At the PBEsol+DMFT at 600 K, paramagnetic level, perovskite NiLaO3 in R-3c (double counting: following, kelvin: 600) shows a paramagnet's gap by DMFT of 0.0 eV, a mass enhancement by DMFT of 2.9, an electronic heat capacity coefficient γ by DMFT, per formula unit of 11.4 mJ/(mol K²), a paramagnet's largest lasting local moment along one axis by DMFT of 0.6 μB and a largest instantaneous local moment along one axis by DMFT of 1.37 μB. Experiment gives NiLaO3 (R-3c) a band gap of 0 eV (a metal, no gap) and a Sommerfeld coefficient of 11.7 mJ/(mol K²) (on a single crystal).